Calculations on Sr3Fe2NbO9 (#164) with r2SCAN+U yield a magnetization M of 0.60 μB/atom. With r²SCAN, we obtain for Pu4As3P (#221) a mean atomic volume of 25.3 Å^3/atom. With r²SCAN, we obtain for RbCuMnS2 (I-4m2) an energy above hull (E_hull) of 0.0 meV/atom, an E_coh of 3.80 eV per atom and a crystallographic density D_x of 4.15 g/cm^3. With r²SCAN, we obtain for ZrNi4Rh (#216) a bulk modulus K of 209 GPa. Calculations on Ca2PbSi3O9 (P-1) with r²SCAN yield a r.m.s. amplitude of vibration of calcium parallel to the a axis at 298 K of 0.088 angstrom, a root-mean-square displacement of calcium atoms along b at 298 K of 0.093 angstrom, a root mean square atomic displacement (Ca, ∥ c, 298 K) of 0.090 angstrom, a r.m.s. amplitude of vibration of lead parallel to the a axis at 298 K of 0.099 angstrom, a root-mean-square displacement of lead atoms along b at 298 K of 0.108 angstrom and a root mean square atomic displacement (Pb, ∥ c, 298 K) of 0.082 angstrom. With r²SCAN, we obtain for the (1 0 0) surface plane of HfCuGe (#62) (a half-occupied layer of Hf termination above Cu) a workfunction of 3.65 eV. With r2SCAN + spin-orbit coupling, we obtain for NaZnAs (P4/nmm) (remark: The undoped crystal's own electrons and holes change the coefficient by 10 μV/K or more up to 10¹⁸ per cm³ at 900 K, and the second set's often at heavier doping and lower temperature too. Those values hang on the gap, and on giving electrons and holes the same relaxation time. r2SCAN usually makes a gap too narrow) an intrinsic conductivity per unit relaxation time (σ/τ) at T = 600 K of 0.0017 ×10¹⁸ per Ω m s and an intrinsic conductivity per unit relaxation time (σ/τ) at T = 900 K of 0.057 ×10¹⁸ per Ω m s. With r2SCAN+U, we obtain for Cs2UOBr5 (I4mm) an electron effective mass m_n* (density of states) of 28 mₑ, an effective conduction band density of states (300 K) of 3.7e+21 cm^-3, an energy separation to the next conduction band of the same spin of 0.00 eV, a density of states effective mass of holes of 24 mₑ, a valence band effective density of states N_v at room temperature of 2.9e+21 cm^-3 and a spacing between the uppermost valence band and the next one of like spin of 0.50 eV. Calculations on AlGeTe3 (#162) with r2SCAN+rVV10 yield a highest phonon frequency ω_max of 302 cm⁻¹, a highest long-wavelength LO phonon frequency ω_LO of 301 cm⁻¹, a centroid of the phonon DOS of 142 cm⁻¹, a T_D derived from the average phonon frequency of 273 K, a largest gap in the phonon spectrum of 28 cm⁻¹ and a zero-point vibrational energy of 26.5 meV/atom. In the lab, unstrained BaSi2 (P-3m1) shows a volume of 25.20 Å³/atom (diffraction). Calculations on SrSi2-type barium disilicide (+0.5% uniaxial strain parallel to [001]) with r²SCAN yield a mean atomic volume of 25.6 Å^3/atom. Calculations on TaNb5Ru4 (#12) with r²SCAN yield a bare plasma frequency ω_pl of 4.00 eV, an rms Fermi velocity ⟨v_F²⟩^(1/2) of 3.70 ×10⁵ m/s, a ρ_0λ product of 13.1 ×10⁻¹⁶ Ω m², a lowest plasma frequency ω_p of 3.58 eV, a largest intraband plasma frequency of 4.50 eV and a product of bulk resistivity and mean free path (ρ_0λ) along the optimal axis of 10.4 ×10⁻¹⁶ Ω m². With r²SCAN, we obtain for La5Pb3Sb (#193) a bare plasma frequency ω_pl of 0.75 eV, an rms Fermi velocity ⟨v_F²⟩^(1/2) of 1.73 ×10⁵ m/s, a ρ_0λ product of 166 ×10⁻¹⁶ Ω m², a lowest plasma frequency ω_p of 0.66 eV, a largest intraband plasma frequency of 0.90 eV and a product of bulk resistivity and mean free path (ρ_0λ) along the optimal axis of 130 ×10⁻¹⁶ Ω m². Calculations on SrHfO3 (strontium hafnate) (#127) with r²SCAN yield an electric field gradient V_zz at Sr of 8.42 ×10²¹ V/m², a Sr quadrupolar asymmetry parameter η_Q of 0.42, a magnitude of C_Q(Sr) of 62.1 MHz, a highest Sr NQR frequency of 10.2 MHz, an electric field gradient V_zz at Hf of 0.98 ×10²¹ V/m² and a Hf quadrupolar asymmetry parameter η_Q of 0.00. Calculations on PbGeTe4 (#97) with MACE-MPA-0 (machine-learned potential) yield an E_f of -0.07 eV per atom. With r²SCAN, we obtain for Mo3Sb7 (Im-3m) a resistivity temperature coefficient α at room temperature of 0.35 % per K, a specific electrical resistance at 77 K of 50 μΩ-cm, a resistivity of a 8 nm nanowire along the most favorable of the three axes at room temperature of 280 μΩ-cm, a 300 K current-weighted mean free path of conduction electrons of 1.1 nm, a Drude momentum relaxation time at room temperature of 3.4 fs and an electronic thermal conductivity κ_e at room temperature estimated using the Wiedemann-Franz law of 2.9 W/(m K). With r2SCAN+rVV10, we obtain for BaYbPBr (#160) a site-projected magnetic moment of Yb of 0.09 Bohr magnetons. Calculations on Rh2ZnAl (#51) with r²SCAN yield a closest Rh–Al contact distance of 2.52 angstrom and a closest Rh–Zn contact distance of 2.58 angstrom. Calculations on VSCl (#12) with r2SCAN+rVV10 yield a crystallographic density D_x of 3.28 g/cm^3, a decomposition energy (negative if stable) of 0 meV/atom and an E_coh of 4.56 eV per atom. Calculations on the (2 0 1) surface plane of Y3Au2 (#127) (Au termination above Y) with r²SCAN yield a workfunction of 3.28 eV. With HSE, we obtain for gallium incorporated on the silicon sublattice in α-quartz silicon dioxide (remark: shallow levels aren't counted) a highest stable charge state of 1 e and a lowest stable charge state q_min of -1 e. When KBr (Fm-3m) is measured, the optical gap is 6.7 eV (lowest absorption peak). Calculations on rock-salt potassium bromide (#225) with HSE yield a calculated band gap of 5.52 eV. With r2SCAN+U, we obtain for Ca6PuO8 (#225) an energy above hull (E_hull) of 81 meV/atom and a crystallographic density D_x of 4.53 g/cm^3. Calculations on Mg2NiSi (#194) with MACE-MPA-0 (machine-learned potential) yield a mean atomic volume of 15.7 Å^3/atom. With r2SCAN with HSE06 band edges, we obtain for thulium incorporated on the copper sublattice in orthorhombic copper zinc silicon sulfide a zero-phonon energy for hole capture at a centre of charge 0 of 1.46 eV, a reorganisation energy λ for hole capture by a centre of charge 0 of 0.70 eV, an average phonon energy for hole capture in charge state 0 of 31 meV, a HR factor S, lower limit (h⁺ capture, charge state 0) of 22.9, a classical barrier for nonradiative hole capture in charge state 0 of 0.20 eV and a free-to-bound emission peak (radiative hole capture, initial q = 0) of 0.76 eV.